DFT results

r²SCAN run on Pa3ZrS4 in Pm-3m finished: net magnetization = 0.00 μB/atom
r²SCAN run on Sr2MnIrO6 in Cmc2_1 finished: net magnetization = 0.20 μB/atom
r2SCAN+rVV10 run on RbAu3Te2 in P-3m1 finished: crystal density = 8.07 g/cc, energy relative to competing phases = 60 meV per atom, energy of cohesion = 3.22 eV/atom
PBE run on BeH2 in I-42d finished: net magnetization = 0.00 μB/atom
LDA run on PbS in P6_3/mmc finished: ΔE relative to the B1 phase = 67.22 meV per atom
r²SCAN run on AcInAlH in P3m1 finished: crystal density = 6.94 g/cc, energy of cohesion = 3.52 eV/atom
Boltzmann equation in r2SCAN run on BiPO4 in P3_221, temperature: 300 finished: lattice thermal conductivity (κxx + κyy + κzz)/3 at room temperature in r2SCAN = 1.48 W/(m·K), 300 K lattice thermal conductivity (LTC) in the lowest-κ direction from r2SCAN Boltzmann transport calculations = 1.13 W/(m·K), max/min LTC anisotropy at room temperature (DFT-r2SCAN + BTE) = 1.95, average frequency-normalised phonon linewidth at room temperature (Boltzmann transport, r2SCAN) = 3.7 %, relative coherence contribution to the lattice thermal conductivity at room temperature (BTE, r2SCAN) = 21 %
Boltzmann equation in PET-OMat, on a structure that the potential relaxed and DFT didn't run on K2MgNi3O8 in R-3m, temperature: 300 finished: off-diagonal fraction κOD/κL at room temperature (phonon Boltzmann transport, MLFF) = 5 %, relative weight of the four-phonon channel in the scattering of phonons that carry heat, from MLIP-based Boltzmann transport at room temperature = 10 %, MFP below which phonons contribute 50% of κ_lat at room temperature (ML potential, BTE) = 19.2 nm
VASP (LDA) run on 34 nm of Si with 4×10²⁰ cm⁻³ As on 5×10¹⁸ cm⁻³ B, after 0.007 s at 1250 °C with 10 times the interstitials finished: sheet resistance (Rsh) = 149 Ω/sq, active dopant concentration at zero depth = 29.1 10¹⁹ cm⁻³
PET-OMat-S (machine-learned potential) run on SrHf5(110) surface in P2/m, 11.1 Å thick finished: surface energy γ = 1.06 J/m²
r²SCAN run on NbWB4 in P6/mmm finished: heat of formation = -0.40 eV/atom
r²SCAN run on Rb4OF2 in Cmmm finished: volume = 26.8 Å³/atom
r2SCAN+D4 run on SiC in P3m1, (0001) in-plane biaxial strain of +1.5%, no out-of-plane cell relaxation finished: calculated smallest valence-to-conduction band gap at the same k-point = 2.818 eV [experimental value: unstrained SiC (cubic, F-43m): smallest direct gap 6.0 eV (300 K)]
HSE06 with charge correction, and PBE+U band edges corrected to HSE06 run on strontium–oxygen defect pair in the GaN lattice finished: defect level above the VBM = 0.6244 eV
at 0 K, r2SCAN run on K3AsSeS3 in R3c finished: max. clamped EO coefficient rij = 6.61 pm/V, highest clamped EO figure of merit n³r = 48.8 pm/V, max. n³r^S/ε (ε parallel to the field) = 6.25 pm/V
r2SCAN+U run on K3U4O13 in I4mm finished: heat of formation = -2.98 eV/atom
PBEsol run on anti-CdCl2-type Cs2O in R-3m, at 4.5 GPa finished: lattice parameter along the a axis = 3.900 Å, lattice parameter c = 18.32 Å, crystal density = 5.820 g/cc, avg. NN distance rNN = 2.723 Å, shortest Cs–neighbor distance in the first coordination shell = 2.723 Å, maximum first-shell bond length around cesium = 2.723 Å [experimental value: Cs2O (R-3m) at ambient pressure: a = 4.256, c = 18.99 Å (X-ray powder diffraction), density 4.65 g/cm³]
PBE run on Al finished: DOS within ~0.2 eV of EF = 0.386 states/eV per atom, mean Fermi velocity ⟨vF⟩ = 15.05 10⁵ m/s, C11 = 118.0 GPa, C12 = 59.24 GPa, C44 = 38.80 GPa [experimental value: C11 106.43 GPa (fcc, single crystal, 300 K, adiabatic), C12 62.2 GPa (single crystal, 293 K, isothermal), C44 29 GPa (face-centred cubic, literature experiment)]
r²SCAN run on Ca2HgGe in Fm-3m finished: heat of formation = -0.67 eV/atom
r²SCAN run on Mg2Cu2BeSi in Ama2 finished: crystal density = 4.39 g/cc, energy of cohesion = 3.45 eV/atom, D(EF) = 0.134 per eV per atom
r²SCAN run on TiNb2CN2 in I4/mmm finished: DOS within ~0.2 eV of EF = 0.335 states/eV per atom, direction-averaged Drude plasma frequency = 7.333 eV, intraband plasma frequency ωp (E ∥ ab) = 8.820 eV, bare c-axis plasma frequency ωp,c = 2.393 eV, orientation-averaged ρλ product = 7.684 10⁻¹⁶ Ω m², (ρλ)_ab = 5.385 10⁻¹⁶ Ω m²
PBEsol run on L1₁-ordered PtCu, under biaxial strain of +1% in the (0001) plane finished: volume = 13.6 Å³/atom
HSE06 run on La2GeICl in R3m finished: calculated minimum direct band gap = 0.93 eV
PBE run on C54 TiSi2(001) surface, 10.7 Å thick finished: surface energy γ = 1.90 J/m²